## Na4TlCu3F12 [Im-3, cubic]
r2SCAN+U results
theoretical Eg: 0.00 eV

## BaTiRhP2 [F222]
HSE12 results
theoretical Eg: 0.00 eV

## GaInSb2Te6 [Imm2, orthorhombic]
HISS results
theoretical Eg: 0.00 eV

## InGaN2 [R3m, rhombohedral]
hybrid DFT (HSE06) results
theoretical Eg: 1.26 eV
expt.: In0.5Ga0.5N (alloy, wurtzite, P63mc): band gap 1.75 eV (film, 295 K, optical absorption)

## Na3Ce2AgSe6 [C2/m]
hybrid DFT (HSE06) results
theoretical Eg: 1.50 eV

## BaAg2HfS4 [I222, orthorhombic]
AM05 results
theoretical Eg: 1.04 eV

## ScAlN2 [Pmc21, orthorhombic]
hybrid DFT (HSE06) results
theoretical Eg: 4.23 eV

## CuScCl4 [I-4, tetragonal]
DFT (PBEsol) results
remark: doubtful: it relaxed to a cell whose proportions differ from the given one's by over 8%
theoretical Eg: 2.36 eV

## MgAgCd2Te4 [Ama2, orthorhombic]
hybrid DFT (HSE06) results
theoretical Eg: 0.00 eV

## Tl2ZnO2 [Ibam]
hybrid DFT (HSE06) results
theoretical Eg: 1.07 eV

## InScB2As4 [I-42m, tetragonal]
rVV10 results
remark: doubtful: the gap is so narrow that the bands may be crossed or inverted
theoretical Eg: 0.05 eV

## CsVN2 [Fd-3m, cubic]
hybrid DFT (HSE06) results
theoretical Eg: 1.26 eV

## Cs3K2PuF9 [P-3m1, trigonal]
hybrid DFT (HSE06) results
theoretical Eg: 3.98 eV

## C14H10 [P21], at 6 GPa
HSE06+D3(BJ) results
remark: doubtful: the cell isn't fully relaxed
theoretical Eg: 3.13 eV

## Sr5Se2S2Te [Cm, monoclinic]
DFT (PBEsol) results
theoretical Eg: 1.95 eV

## HfMoS3Te [P3m1, trigonal]
HISS results
theoretical Eg: 0.00 eV

## KNaS [Pnma, orthorhombic]
GW (G0W0@r2SCAN) results
theoretical Eg: 4.67 eV

## CoGeSe [P21, monoclinic]
hybrid DFT (HSE06) results
theoretical Eg: 0.82 eV

## HgI [I4/mmm], at 2 GPa
DD-RSH-CAM results
theoretical Eg: 1.84 eV
expt.: HgI (I4/mmm): band gap 2.37 eV (at 300 K, by optical absorption, on a single crystal)

## Ti3V [Cmcm], (110) surface, 10.8 Å film
DFT (r2SCAN) results
theoretical Eg: 0.00 eV

## Y3ZnAl3Ge2 [P-62m, hexagonal]
DFT (r2SCAN) results
theoretical Eg: 0.00 eV

## Mn2V3O8 [C2/m, monoclinic]
hybrid DFT (HSE06) results
theoretical Eg: 2.20 eV

## Ce3Nd4PmN8 [R-3m]
hybrid DFT (HSE06) results
remark: 4f levels left out
theoretical Eg: 0.00 eV

## tetragonal CsAuBr3 perovskite [I4/mmm], on the r2SCAN+rVV10 structure
hybrid DFT (HSE06) results
theoretical Eg: 0.74 eV
expt.: band gap 1.6 eV